{"formula": "Fe5AlSi4", "sg": "#123", "xc": "r²SCAN", "G [GPa]": 158, "Young modulus [GPa]": 393}
{"formula": "Co3Ni", "sg": "Pmmn", "xc": "r²SCAN", "G [GPa]": 112, "Young modulus [GPa]": 288}
{"formula": "Hf2Zr2O", "sg": "#123", "xc": "r²SCAN", "G [GPa]": 77.7, "Young modulus [GPa]": 196, "negative ratio of transverse to axial strain": 0.26, "ρ_calc [g/cm3]": 9.98, "hydrostatic bulk modulus [GPa]": 138, "universal elastic anisotropy (AU)": 0.32}
{"formula": "C10H24CdCl2N4S2", "sg": "#2", "xc": "r2SCAN+rVV10", "G [GPa]": 5.6, "Young modulus [GPa]": 15.0, "negative ratio of transverse to axial strain": 0.34, "ρ_calc [g/cm3]": 1.69, "hydrostatic bulk modulus [GPa]": 14.8, "universal elastic anisotropy (AU)": 1.2}
{"formula": "BaMnGe", "sg": "P4/nmm", "xc": "r²SCAN", "G [GPa]": 23.4, "Young modulus [GPa]": 55.9, "negative ratio of transverse to axial strain": 0.19, "ρ_calc [g/cm3]": 5.45, "hydrostatic bulk modulus [GPa]": 28.2, "universal elastic anisotropy (AU)": 1.5}
{"formula": "ordered Mg0.2Cd0.8O", "sg": "#156", "xc": "r²SCAN", "G [GPa]": 19, "Young modulus [GPa]": 55}
{"formula": "Zn2(BO3)(OH)", "sg": "#4", "xc": "r²SCAN", "G [GPa]": 22.5, "Young modulus [GPa]": 53.7, "negative ratio of transverse to axial strain": 0.20, "ρ_calc [g/cm3]": 3.65, "hydrostatic bulk modulus [GPa]": 19.2, "universal elastic anisotropy (AU)": 6.2}
{"formula": "Ba6Nb5S17", "sg": "#1", "xc": "r2SCAN+rVV10", "G [GPa]": 15.1, "Young modulus [GPa]": 40.8, "negative ratio of transverse to axial strain": 0.35, "ρ_calc [g/cm3]": 4.43, "hydrostatic bulk modulus [GPa]": 45.0, "universal elastic anisotropy (AU)": 2.8}
{"formula": "FeIn2O4", "sg": "#141", "xc": "r2SCAN+U", "G [GPa]": 54.2, "Young modulus [GPa]": 145, "negative ratio of transverse to axial strain": 0.34, "ρ_calc [g/cm3]": 6.38, "hydrostatic bulk modulus [GPa]": 153, "universal elastic anisotropy (AU)": 0.70}
{"formula": "SrMgAg2Ge", "sg": "#44", "xc": "r²SCAN", "G [GPa]": 18.7, "Young modulus [GPa]": 50.4, "negative ratio of transverse to axial strain": 0.35, "ρ_calc [g/cm3]": 5.75, "hydrostatic bulk modulus [GPa]": 53.5, "universal elastic anisotropy (AU)": 0.94}
{"formula": "HoSeF", "sg": "Pnma", "xc": "r²SCAN", "G [GPa]": 31.3, "Young modulus [GPa]": 83.5, "negative ratio of transverse to axial strain": 0.33, "ρ_calc [g/cm3]": 6.93, "hydrostatic bulk modulus [GPa]": 82.8, "universal elastic anisotropy (AU)": 0.88}
{"formula": "BaZrN2", "sg": "#129", "xc": "r²SCAN", "G [GPa]": 42, "Young modulus [GPa]": 113}
{"formula": "Ta4AlC3", "sg": "P63/mmc", "xc": "r²SCAN", "G [GPa]": 161, "Young modulus [GPa]": 396, "negative ratio of transverse to axial strain": 0.23, "ρ_calc [g/cm3]": 12.8, "hydrostatic bulk modulus [GPa]": 248, "universal elastic anisotropy (AU)": 0.08, "measured": "shear modulus = 132 GPa (β, 413 MAX phase), Young's modulus = 324 GPa (β, 413 MAX phase), Poisson's ratio = 0.23 (β), density = 12.92 g/cm³ (α, theoretical density from lattice parameters), bulk modulus = 261 GPa (high-pressure X-ray diffraction)"}
{"formula": "RbLi2ErCl6", "sg": "#149", "xc": "r2SCAN+rVV10", "G [GPa]": 9, "Young modulus [GPa]": 24}
{"formula": "Y2Se3", "sg": "R-3m", "xc": "r2SCAN+D4", "G [GPa]": 16, "Young modulus [GPa]": 39}
{"formula": "Y5Rh2Zn", "sg": "I4/mcm", "xc": "r²SCAN", "G [GPa]": 20.3, "Young modulus [GPa]": 55.1, "negative ratio of transverse to axial strain": 0.35, "ρ_calc [g/cm3]": 6.05, "hydrostatic bulk modulus [GPa]": 62.4, "universal elastic anisotropy (AU)": 0.51}
{"formula": "LaAuO2", "sg": "#166", "xc": "r²SCAN", "G [GPa]": 19.6, "Young modulus [GPa]": 55.3, "negative ratio of transverse to axial strain": 0.41, "ρ_calc [g/cm3]": 7.88, "hydrostatic bulk modulus [GPa]": 104, "universal elastic anisotropy (AU)": 10}
{"formula": "Sc4Sb3", "sg": "#220", "xc": "r²SCAN", "G [GPa]": 40.0, "Young modulus [GPa]": 102, "negative ratio of transverse to axial strain": 0.28, "ρ_calc [g/cm3]": 5.47, "hydrostatic bulk modulus [GPa]": 76.0, "universal elastic anisotropy (AU)": 0.10}
{"formula": "Ti4ZnGa5", "sg": "#83", "xc": "r²SCAN", "G [GPa]": 81, "Young modulus [GPa]": 199}
{"formula": "Cu2ScAlO4", "sg": "#164", "xc": "r²SCAN", "G [GPa]": 60.2, "Young modulus [GPa]": 161, "negative ratio of transverse to axial strain": 0.34, "ρ_calc [g/cm3]": 4.83, "hydrostatic bulk modulus [GPa]": 154, "universal elastic anisotropy (AU)": 2.6}
{"formula": "TiNb2O6", "sg": "#5", "xc": "r2SCAN+U", "G [GPa]": 83.7, "Young modulus [GPa]": 221, "negative ratio of transverse to axial strain": 0.32, "ρ_calc [g/cm3]": 5.39, "hydrostatic bulk modulus [GPa]": 204, "universal elastic anisotropy (AU)": 0.35}
{"formula": "CePO4", "sg": "P6222", "xc": "r2SCAN+U", "G [GPa]": 48.5, "Young modulus [GPa]": 125, "negative ratio of transverse to axial strain": 0.29, "ρ_calc [g/cm3]": 4.08, "hydrostatic bulk modulus [GPa]": 99.6, "universal elastic anisotropy (AU)": 0.33, "measured": "density = 4.19 g/cm³ (hexagonal); CePO4 (P21/c): shear modulus = 58 GPa (polycrystal), Young's modulus = 150 GPa (polycrystal), bulk modulus = 121 GPa (polycrystal)"}
{"formula": "Y2Ir3ZnGe4", "sg": "#115", "xc": "r²SCAN", "G [GPa]": 31.9, "Young modulus [GPa]": 89.4, "negative ratio of transverse to axial strain": 0.40, "ρ_calc [g/cm3]": 10.3, "hydrostatic bulk modulus [GPa]": 147, "universal elastic anisotropy (AU)": 0.54}
{"formula": "Ag2MgSnS4", "sg": "#111", "xc": "r²SCAN", "G [GPa]": 15, "Young modulus [GPa]": 42}
{"formula": "La4GeS3", "sg": "#139", "xc": "r2SCAN+rVV10", "G [GPa]": 44.6, "Young modulus [GPa]": 112, "negative ratio of transverse to axial strain": 0.26, "ρ_calc [g/cm3]": 5.64, "hydrostatic bulk modulus [GPa]": 77.8, "universal elastic anisotropy (AU)": 1.4}
{"formula": "Y5CoRh4", "sg": "#123", "xc": "r²SCAN", "G [GPa]": 41.2, "Young modulus [GPa]": 109, "negative ratio of transverse to axial strain": 0.33, "ρ_calc [g/cm3]": 7.64, "hydrostatic bulk modulus [GPa]": 106, "universal elastic anisotropy (AU)": 0.03}
{"formula": "ScHf3O", "sg": "#221", "xc": "r²SCAN", "G [GPa]": 71, "Young modulus [GPa]": 178}
{"formula": "Fe2Pd2Au", "sg": "#12", "xc": "r²SCAN", "G [GPa]": 47.7, "Young modulus [GPa]": 131, "negative ratio of transverse to axial strain": 0.37, "ρ_calc [g/cm3]": 11.9, "hydrostatic bulk modulus [GPa]": 169, "universal elastic anisotropy (AU)": 4.2}
{"formula": "Sc6WSb2", "sg": "#189", "xc": "r²SCAN", "G [GPa]": 47.7, "Young modulus [GPa]": 119, "negative ratio of transverse to axial strain": 0.24, "ρ_calc [g/cm3]": 5.61, "hydrostatic bulk modulus [GPa]": 76.7, "universal elastic anisotropy (AU)": 0.19}
{"formula": "Ba3LaFe2O9", "sg": "#164", "xc": "r2SCAN+U", "G [GPa]": 61.9, "Young modulus [GPa]": 158, "negative ratio of transverse to axial strain": 0.27, "ρ_calc [g/cm3]": 6.30, "hydrostatic bulk modulus [GPa]": 115, "universal elastic anisotropy (AU)": 0.14}
{"formula": "Rb2NaMn3F12", "sg": "#2", "xc": "r2SCAN+U", "G [GPa]": 19.7, "Young modulus [GPa]": 49.7, "negative ratio of transverse to axial strain": 0.26, "ρ_calc [g/cm3]": 3.61, "hydrostatic bulk modulus [GPa]": 33.6, "universal elastic anisotropy (AU)": 0.58}
{"formula": "Co2S3 (dicobalt trisulfide)", "sg": "#60", "xc": "r²SCAN", "G [GPa]": 105, "Young modulus [GPa]": 254, "negative ratio of transverse to axial strain": 0.21, "ρ_calc [g/cm3]": 5.26, "hydrostatic bulk modulus [GPa]": 148, "universal elastic anisotropy (AU)": 0.16, "measured": "Co2S3 (phase not stated): density = 4.8 g/cm³"}